First-principles data

| Crystal | Symmetry | Case | Method | Remark | Result | experiment |
|---|---|---|---|---|---|---|
| TiZr₂N(010) slab | Immm, No. 71 | 6.1 Å thick film | PBEsol+DMFT | - | Sommerfeld coefficient γ 7.876 mJ/(mol K²) | - |
| BiZrHfP | P6̄m2, No. 187 | - | DFT (r2SCAN) | - | E_hull 0.0 meV/atom; atomisation energy per atom 5.45 eV/atom; total density of states (TDOS) at EF 0.25 per eV per atom; band value of the electronic specific heat coefficient 2.32 mJ/(mol K²); density 9.78 g/cm3; heat of formation with spin-orbit effects included -1.010 eV/atom | - |
| Pd₆Nd₃Sb₅ | Pmmn, No. 59 | - | DFT (r2SCAN) | 4f levels left out | E_hull 0.0 meV/atom; total density of states (TDOS) at EF 0.42 per eV per atom; band value of the electronic specific heat coefficient 13.7 mJ/(mol K²); density 9.14 g/cm3; heat of formation with spin-orbit effects included -0.946 eV/atom | - |
| Rh₃NiTi₈ | P4/mmm, No. 123 | - | DFT (r2SCAN) | - | E_hull 4 meV/atom; atomisation energy per atom 5.44 eV/atom; total density of states (TDOS) at EF 0.47 per eV per atom; band value of the electronic specific heat coefficient 13.4 mJ/(mol K²); density 6.91 g/cm3 | - |
| Sc5BTe4 | I4/m | - | DFT (r2SCAN) | - | E_hull 54 meV/atom; atomisation energy per atom 4.70 eV/atom; total density of states (TDOS) at EF 0.34 per eV per atom; band value of the electronic specific heat coefficient 8.0 mJ/(mol K²); density 5.20 g/cm3; heat of formation with spin-orbit effects included -1.156 eV/atom | - |
| Na3InCl6 | P-31c | - | r2SCAN+rVV10 | - | vibrational entropy at 50 K 48 J/(mol K); vibrational entropy at 100 K 134 J/(mol K); vibrational entropy at 200 K 271 J/(mol K); vibrational entropy at 298 K 362 J/(mol K); vibrational entropy at 600 K 532 J/(mol K); vibrational entropy at 1000 K 658 J/(mol K) | - |
| Sc₂NaS₃ | P6₃/mmc, No. 194 | - | DFT (r2SCAN) | - | E_hull 15 meV/atom; atomisation energy per atom 5.04 eV/atom; total density of states (TDOS) at EF 0.28 per eV per atom; band value of the electronic specific heat coefficient 3.90 mJ/(mol K²); density 2.99 g/cm3 | - |
| RhMgSc₂ | Immm, No. 71 | - | DFT (r2SCAN) | - | E_hull 88 meV/atom; atomisation energy per atom 4.27 eV/atom; total density of states (TDOS) at EF 0.50 per eV per atom; band value of the electronic specific heat coefficient 4.68 mJ/(mol K²); density 4.53 g/cm3 | - |
| quaternary Heusler GaCoFeCr | - | - | PBEsol+DMFT | - | Sommerfeld coefficient γ 80.08 mJ/(mol K²) | - |
| Ta₂MnBa₃O₉ | P3̄m1, No. 164 | - | r2SCAN+U | - | vibrational entropy at 50 K 32 J/(mol K); vibrational entropy at 100 K 111 J/(mol K); vibrational entropy at 200 K 260 J/(mol K); vibrational entropy at 298 K 374 J/(mol K); vibrational entropy at 600 K 606 J/(mol K); vibrational entropy at 1000 K 790 J/(mol K) | - |
| AlGaNi₂ | P6₃/mmc, No. 194 | - | PBEsol+DMFT | - | Sommerfeld coefficient γ 4.952 mJ/(mol K²) | - |
| Cr₄InSe₈ | F4̄3m, No. 216 | - | DFT (r2SCAN) | - | E_hull 0.0 meV/atom; atomisation energy per atom 3.59 eV/atom; total density of states (TDOS) at EF 0.61 per eV per atom; band value of the electronic specific heat coefficient 18.6 mJ/(mol K²); density 5.32 g/cm3 | - |
| TaRh3 | - | (111) film, about 11 Å thick, with Co for the outermost Rh | PBEsol+DMFT | - | Sommerfeld coefficient γ 23.352 mJ/(mol K²) | - |
| L10 AlTi | - | +3% [110]/[001] shear strain | PBEsol+DMFT | - | Sommerfeld coefficient γ 5.798 mJ/(mol K²) | - |
| Cu5Au6Al | P2/m | - | DFT (r2SCAN) | - | E_hull 0.0 meV/atom; atomisation energy per atom 3.76 eV/atom; total density of states (TDOS) at EF 0.28 per eV per atom; band value of the electronic specific heat coefficient 7.9 mJ/(mol K²); density 14.35 g/cm3; heat of formation with spin-orbit effects included -0.141 eV/atom | - |
| Y₃Si₂ | Immm, No. 71 | - | DFT (r2SCAN) | - | E_hull 110 meV/atom; atomisation energy per atom 5.04 eV/atom; total density of states (TDOS) at EF 0.61 per eV per atom; band value of the electronic specific heat coefficient 7.20 mJ/(mol K²); density 4.46 g/cm3 | - |
| CuNi₁₅Co₄ | P4/mmm, No. 123 | - | DFT (r2SCAN) | - | E_hull 27 meV/atom; atomisation energy per atom 4.61 eV/atom; total density of states (TDOS) at EF 1.05 per eV per atom; band value of the electronic specific heat coefficient 49.4 mJ/(mol K²); density 9.21 g/cm3 | - |
| Nb₂HfSe₆ | P3̄1m, No. 162 | - | PBEsol+DMFT | - | Sommerfeld coefficient γ 13.617 mJ/(mol K²) | - |
| PdRhY₂(110) slab | Fm3̄m, No. 225 | 4.8 Å thick film | PBEsol+DMFT | - | Sommerfeld coefficient γ 5.848 mJ/(mol K²) | - |
| RhPtSe₄ | P2/m, No. 10 | - | r2SCAN+rVV10 | - | E_hull 18 meV/atom; atomisation energy per atom 4.26 eV/atom; total density of states (TDOS) at EF 0.25 per eV per atom; band value of the electronic specific heat coefficient 3.54 mJ/(mol K²); density 8.54 g/cm3; heat of formation with spin-orbit effects included -0.463 eV/atom | - |
| FeCo2Ni2 | R3m | +1.5% biaxial strain in the (0001) plane | PBEsol+DMFT | - | Sommerfeld coefficient γ 80.60 mJ/(mol K²) | - |
| Ir₂NiCo | I4̄m2, No. 119 | - | DFT (r2SCAN) | - | E_hull 35 meV/atom; atomisation energy per atom 5.89 eV/atom; total density of states (TDOS) at EF 0.73 per eV per atom; band value of the electronic specific heat coefficient 6.88 mJ/(mol K²); density 16.64 g/cm3; heat of formation with spin-orbit effects included 0.013 eV/atom | - |
| InZnPd₆Ba₂ | R3̄, No. 148 | - | DFT (r2SCAN) | - | E_hull 80 meV/atom; atomisation energy per atom 3.82 eV/atom; total density of states (TDOS) at EF 0.41 per eV per atom; band value of the electronic specific heat coefficient 9.6 mJ/(mol K²); density 8.19 g/cm3 | - |
| LaIr2P2 | P4/nmm | - | DFT (r2SCAN) | - | E_hull 19 meV/atom; atomisation energy per atom 6.12 eV/atom; total density of states (TDOS) at EF 0.37 per eV per atom; band value of the electronic specific heat coefficient 4.35 mJ/(mol K²); density 11.43 g/cm3; heat of formation with spin-orbit effects included -1.121 eV/atom | - |
| LaCo2Ga2 | Fmmm | - | DFT (r2SCAN) | - | E_hull 195 meV/atom; atomisation energy per atom 4.11 eV/atom; total density of states (TDOS) at EF 0.43 per eV per atom; band value of the electronic specific heat coefficient 5.10 mJ/(mol K²); density 7.52 g/cm3 | - |
| MnGe | P2₁3, No. 198 | - | r2SCAN, quasi-harmonic to first order, at constant pressure, with the electrons' part, if any | - | heat capacity at constant pressure at 300 K (r2SCAN) 50.2 J/(mol K) | - |
| ZnPtNb₂ | Pmmm, No. 47 | - | DFT (r2SCAN) | - | E_hull 77 meV/atom; atomisation energy per atom 5.41 eV/atom; total density of states (TDOS) at EF 0.60 per eV per atom; band value of the electronic specific heat coefficient 5.64 mJ/(mol K²); density 11.56 g/cm3; heat of formation with spin-orbit effects included -0.405 eV/atom | - |
| Ge₄TeSe₃ | R3m, No. 160 | - | r2SCAN+rVV10 | - | equilibrium volume at 300 K 24.70 Å³/atom; crystal density (300 K) 5.51 g/cm3; bulk modulus K0 in the static approximation 31 GPa; bulk modulus K at T = 0 K 31 GPa; bulk modulus K at T = 300 K 30 GPa; heat capacity at constant pressure (T = 300 K) 195.2 J/(mol K) | Ge4TeSe3 (alloy, P63mc): bulk modulus = 20 GPa (synchrotron powder XRD in a diamond anvil cell) |
| RhNi₃Si₈ | Pm3̄m, No. 221 | - | DFT (r2SCAN) | - | mean linear expansion coefficient α at 300 K 8.790 10⁻⁶/K; Grüneisen parameter at 300 K 1.701; Cp at 300 K 260.2 J/(mol K); entropy at 298.15 K 252.6 J/(mol K) | - |
| Ti3Pt5 | P2/m | - | PBEsol+DMFT | - | Sommerfeld coefficient γ 31.008 mJ/(mol K²) | - |
| SrAu₂S₄O₁₆ | Fddd, No. 70 | - | DFT (r2SCAN) | - | molar heat capacity at constant volume at 50 K 94 J/(mol K); molar heat capacity at constant volume at 100 K 179 J/(mol K); molar heat capacity at constant volume at 200 K 294 J/(mol K); molar heat capacity at constant volume at 298 K 370 J/(mol K); molar heat capacity at constant volume at 600 K 490 J/(mol K); molar heat capacity at constant volume at 1000 K 538 J/(mol K) | - |
| NiTcSi₂ | Ibam, No. 72 | - | PET-MAD, harmonic, on a structure that the potential relaxed and DFT didn't | - | ω_upper/ω_lower of the lowest phonon gap (MLIP, 1 if none) 1; zero-point energy from a machine-learned potential 47.6 meV/atom; vibrational entropy at 298 K from a machine-learning potential 94.0 J/(mol K) | - |